First-principles data

compound & symmetry & case & theory & remark & highest Γ-point phonon frequency [cm^-1] & observed \\
\hline
CdAu₂SiTe₄ & #82 & - & PBEsol & without LO-TO splitting & 316 & - \\
Gd2Rh3Al & R-3m & - & r2SCAN & without LO-TO splitting & 361 & - \\
C54 TiSi₂ & #70 & under biaxial strain of -3.6% in the (001) plane & r2SCAN & without LO-TO splitting & 452 & - \\
Ga₂In₂AsSb₃ & #25 & under biaxial strain of +1% in the (100) plane & SevenNet-0 (machine-learned potential) & without LO-TO splitting & 196 & - \\
Ti₆Si₂C & #123 & - & HSE06 & without LO-TO splitting & 735 & - \\
IrLiO₂ & #166 & - & r2SCAN & without LO-TO splitting & 510 & - \\
Ga₂Mn₂S₅ & #164 & - & r2SCAN+rVV10 & without LO-TO splitting & 447 & highest zone-centre phonon = 432 cm⁻¹ (single crystal, Raman) \\
CuCo₂Ti₃ & #164 & - & MACE-MPA-0 (machine-learned potential) & without LO-TO splitting & 262 & - \\
FeBi2 & I4/mcm & - & PBEsol & without LO-TO splitting & 127 & - \\
InHg₂AgTe₄ & #121 & - & r2SCAN+rVV10 & without LO-TO splitting & 166 & - \\
MnRhCaSi₂ & #119 & - & HSE06 & doubtful; without LO-TO splitting & 363 & - \\
AlAg₂Y₃ & #164 & - & PBEsol & without LO-TO splitting & 243 & - \\
MgZn2S3 & P3m1 & - & HSE06 & without LO-TO splitting & 402 & - \\
In₆GaP₂As₅ & #160 & - & r2SCAN & without LO-TO splitting & 349 & - \\
VCu₂AuSe₄ & #111 & - & PET-MAD-S 1.6 (machine-learned potential) & without LO-TO splitting & 319 & - \\
Cu₂SrGeS₂Se₂ & #5 & - & r2SCAN & without LO-TO splitting & 391 & - \\
Pb₆Se₅ & #12 & - & r2SCAN+rVV10 & has imaginary modes; without LO-TO splitting & 147 & - \\
SrMgGe & Pnma & - & r2SCAN & without LO-TO splitting & 252 & - \\
InAl3P2Sb2 & Cm & - & r2SCAN & without LO-TO splitting & 425 & - \\
Sn₄Ni & #139 & under biaxial strain of +1.2% in the (001) plane & HSE06 & without LO-TO splitting & 162 & - \\
1T-TaSe2 & P-3m1 & +2% uniaxial strain along [1-100], other dimensions held & HSE06+D3(BJ) & without LO-TO splitting & 284 & - \\
BaSbO₃ & #12 & - & SevenNet-l3i5 (machine-learned potential) & without LO-TO splitting & 548 & BaSbO3 (breathing-distorted cubic perovskite, Fm-3m): highest zone-centre phonon = 672 cm⁻¹ (powder, Raman scattering) \\
Zn₃Mg₂Se₄Te & #44 & pressure: 8 GPa & PBEsol & without LO-TO splitting & 373 & - \\
BaCl₂·H₂O & #62 & - & r2SCAN & without LO-TO splitting & 3744 & - \\
FeBa₂O₃ & #71 & - & HISS & doubtful: it relaxed to a cell whose proportions differ from the given one's by over 8%; without LO-TO splitting & 454 & - \\
InGa4P2As3 & R3m & - & GFN1-xTB (tight binding) & without LO-TO splitting & 358 & - \\
MgAs₂O₆ & #162 & - & LDA & without LO-TO splitting & 744 & - \\
Ga₂NiCo₃ & #164 & - & PET-OMat-S (machine-learned potential) & without LO-TO splitting & 259 & - \\
SrYAl3O7 & Cmm2 & - & r2SCAN & without LO-TO splitting & 947 & - \\
BeCdS₂ & #26 & - & r2SCAN & without LO-TO splitting & 570 & - \\
Na₃Cs₃Sb₂ & #156 & - & MACE-MPA-0 (machine-learned potential) & without LO-TO splitting & 155 & - \\
Sb₂S₂Se & #166 & under biaxial strain of -2.25% in the (0001) plane & LDA & doubtful: it relaxed to a cell whose proportions differ from the given one's by over 8%; without LO-TO splitting & 292 & - \\